Computed values

Crystal; Space group; System; Method; Remark; Result; measured
Al5P3S3; Pmm2; -; r2SCAN meta-GGA; signs depend on the cell's orientation; "piezoelectric constant e15 -0.09 C m⁻²; piezoelectric constant e24 -0.24 C m⁻²; piezoelectric constant e31 0.02 C m⁻²; piezoelectric constant e32 -0.08 C m⁻²; piezoelectric constant e33 0.02 C m⁻²"; -
I₆SSn₄; C2/m, No. 12; -; HSE06 hybrid DFT; -; calculated energy gap 1.75 eV; -
Au₃Cu₂Pd₃; Pmmm, No. 47; -; r2SCAN meta-GGA; -; "Pd 4d partial density of states at the Fermi level per eV per Pd atom 0.42; Cu 3d partial density of states at the Fermi level per eV per Cu atom 0.15; Au 5d partial density of states at the Fermi level per eV per Au atom 0.10"; -
1T-hafnium disulfide; P3̄m1, No. 164; at a pressure of 8 GPa; r2SCAN+D3(BJ); without LO-TO splitting; maximum zone-center phonon frequency (no LO-TO splitting) 376 cm⁻¹; HfS2 (1T, P-3m1) at ambient pressure: highest zone-centre phonon 340.2 cm⁻¹ (300 K, Raman scattering)
BO₉Tb₃W; P6₃, No. 173; W on the Tb site; r2SCAN with HSE06 band edges; -; "non-4f unpaired-electron count for net charge +3 0.00; non-4f unpaired-electron count for net charge +2 1; non-4f unpaired-electron count for net charge +1 2; non-4f unpaired-electron count for net charge 0 3; non-4f unpaired-electron count for net charge -2 1"; -
ordered Cd₀.₅Zn₀.₅S; Pna2₁, No. 33; N replacing S, Wyckoff position 4a (0.07, 0.61, 0.64); HSE06 hybrid DFT; -; "double donor level (+2/+1) above Ev 0.19 eV; double donor level (+2/+1) below Ec 2.49 eV; donor level (+1/0) above Ev 0.48 eV; donor level (+1/0) below Ec 2.21 eV; acceptor level (0/−1) above Ev 0.61 eV; acceptor level (0/−1) below Ec 2.08 eV"; -
CdLi₂S₂Se₂Si; Cc, No. 9; -; HSE06 hybrid DFT; -; calculated energy gap 3.07 eV; -
ordered V₂Sn₀.₅Si₀.₅C; P6̄m2, No. 187; -; r2SCAN meta-GGA; -; N(EF) 0.62 per eV per atom; -
Cl₈SnV₃; R3̄m, No. 166; -; r2SCAN+U+rVV10; -; net magnetization 0.00 μB per atom; -
Br₄KSc; C2/c, No. 15; -; r2SCAN+rVV10; -; "⟨q_Bader⟩(K) 0.86 e; ⟨q_Bader⟩(Sc) 1.92 e; ⟨q_Bader⟩(Br) -0.70 e"; -
monoclinic Cu₂S₃Si; -; -; r2SCAN meta-GGA; without LO-TO splitting; maximum zone-center phonon frequency (no LO-TO splitting) 555 cm⁻¹; -
Al₂Mg₆Sr; P4/mmm, No. 123; neutral Mg vacancy (site 1 of 3), calculated in a cell of 72 atoms; HSE06 hybrid DFT; -; electronic density of states near the Fermi level (within about 0.4 eV) 0.383 states/eV per atom; -
AgPSr; P6₃/mmc, No. 194; -; HSE06 with spin–orbit coupling; -; "undoped conductivity σ divided by scattering time τ at 600 K 0.0012 ×10¹⁸ per Ω m s; undoped conductivity σ divided by scattering time τ at 900 K 0.049 ×10¹⁸ per Ω m s"; -
Cu₂CdSnTe₀.₄S₃.₆; I4̄2m, No. 121; random solid solution; HSE06 hybrid DFT; -; "calculated Eg^SOC 1.00 eV; calculated bandgap bowing coefficient b 0.51 eV; Eg bowing b including spin-orbit effects 0.14 eV"; -
magnesium selenide; P2/m, No. 10; -; HSE06 hybrid DFT; -; calculated energy gap 2.89 eV; MgSe (zinc blende, F-43m): band gap 4.05 eV (300 K)
CuF₆Ga; C2/m, No. 12; -; r2SCAN+rVV10; -; "E_exf 18.1 meV/Å^2; exfoliation energy 49 meV per atom; ionization potential of the 2D sheet 10.42 eV; 1L electron affinity 8.29 eV"; -
OS₂Y₂; P2₁/c, No. 14; temp. 600 K; r2SCAN meta-GGA; -; "intragrain lattice thermal conductivity along a for a grain size of 100 nm 1.6 W m-1 K-1; single-grain lattice thermal conductivity κl (b axis, 100 nm grain) 2.0 W m-1 K-1; intragrain lattice thermal conductivity along c for a grain size of 100 nm 1.7 W m-1 K-1"; -
Cl₉Cs₃MgMn₂; R3m, No. 160; -; r2SCAN+U+rVV10; -; "m*_DOS (electrons) 8.5 mₑ; conduction-band effective DOS at 300 K 6.2e+20 cm^-3; energy offset of the next same-spin conduction band 0.02 eV; effective mass of holes 5.8 mₑ; mdh* 6.3 mₑ; 300 K effective density of valence-band states NV 4e+20 cm^-3"; -
AsHSr(110) slab; P2₁/m, No. 11; 9.5 Å thin film; r2SCAN meta-GGA; -; surface EA 2.50 eV; -
FeGeO₆Sr₂; Fm3̄m, No. 225; -; r2SCAN meta-GGA; -; "Curie point temperature 271 K; molecular-field ordering temperature 367 K; Curie–Weiss temperature 367 K; magnon bandwidth 74 meV"; -
La2RhIn8; Cmmm; Sn substituting for In (site 1 of 3), 1 in 24; PET-OMAD-S (machine-learned potential); -; ΔE_sub -0.29 eV; -
AuSbO3; C2/m; -; r2SCAN meta-GGA; -; V/N 15.5 Å³/atom; -
Cl₈CsNpRb₂; P2/m, No. 10; -; r2SCAN+rVV10; -; "nearest-neighbour bond length d(Np–Cl) 2.57 angstrom; closest Cl–Cl contact distance 2.97 angstrom; nearest-neighbour bond length d(Rb–Cl) 3.19 angstrom; nearest-neighbour bond length d(Cs–Cl) 3.41 angstrom"; -
BeS₂Zn; Cm, No. 8; -; r2SCAN meta-GGA; -; "B/G ratio 1.82; longitudinal wave speed cL 6.64 km/s; transverse wave speed cT 3.74 km/s; average sound speed v_avg 4.16 km/s; ΘD 482 K; minimum lattice contribution to the thermal conductivity 1.2 W m-1 K-1"; -
EuCd2; Imma; 151Eu Mössbauer spectrum; r2SCAN meta-GGA; -; "isomer shift at Eu nuclei (EuF₃ standard) -9.0 mm/s; e²qQ for Eu 2.74 mm/s; Vzz(Eu) 2.18 ×10²¹ V/m²; EFG asymmetry parameter η at the Eu site 0.30"; -
IrSF; P3m1; at 2 GPa; rVV10; -; wavenumber of the lowest-lying optical phonon at the Brillouin zone centre (negative if imaginary) 232.5 cm⁻¹; -
HfRh₆Sc₅; Cmmm, No. 65; -; r2SCAN meta-GGA; -; "second-order elastic constant C44 59.7 GPa; second-order elastic constant C55 59.4 GPa; second-order elastic constant C66 38.9 GPa"; -
RbSb(010) slab; P2₁/c, No. 14; 7.2 Å thin film; SevenNet-0 (machine-learned potential); -; E_surf 0.20 J m⁻²; -
Ta6AlSn; Pm-3; -; r2SCAN meta-GGA; -; DOS(EF) (with SOC) 1.45 per eV per atom; -
ordered Sc₀.₆In₀.₂Ga₀.₂N; R3m, No. 160; -; r2SCAN meta-GGA; -; "wavenumber of the lowest-lying optical phonon at the Brillouin zone centre (negative if imaginary) 84.87 cm⁻¹; 300 K lattice thermal conductivity (LTC) transverse to the c axis 8.304 W m-1 K-1"; -
ordered Ga₀.₈₇₅Al₀.₁₂₅Sb; F4̄3m, No. 216; Sb on the Al site; r2SCAN+rVV10 with HSE06 band edges; further charges may be stable; "N_unpaired (q = +2) 0.00; N_unpaired (q = +1) 1; N_unpaired (q = 0) 0.00"; -
B₆F₂Li₂O₉; Cc, No. 9; -; r2SCAN meta-GGA; -; "⟨q_Bader⟩(Li) 0.92 e; ⟨q_Bader⟩(B) 2.44 e; ⟨q_Bader⟩(O) -1.64 e; ⟨q_Bader⟩(F) -0.87 e"; -